The first electron affinity of fluorine (F) is 3.40 eV.

The first electron affinity of neon (Ne) is not positive, as its atom forms no stable anion.

The first electron affinity of sodium (Na) is 0.55 eV.

The first electron affinity of magnesium (Mg) is not positive, as its atom forms no stable anion.

For aluminum (Al), the first electron affinity is 0.43 eV.

Silicon (Si)'s first electron affinity is 1.39 eV.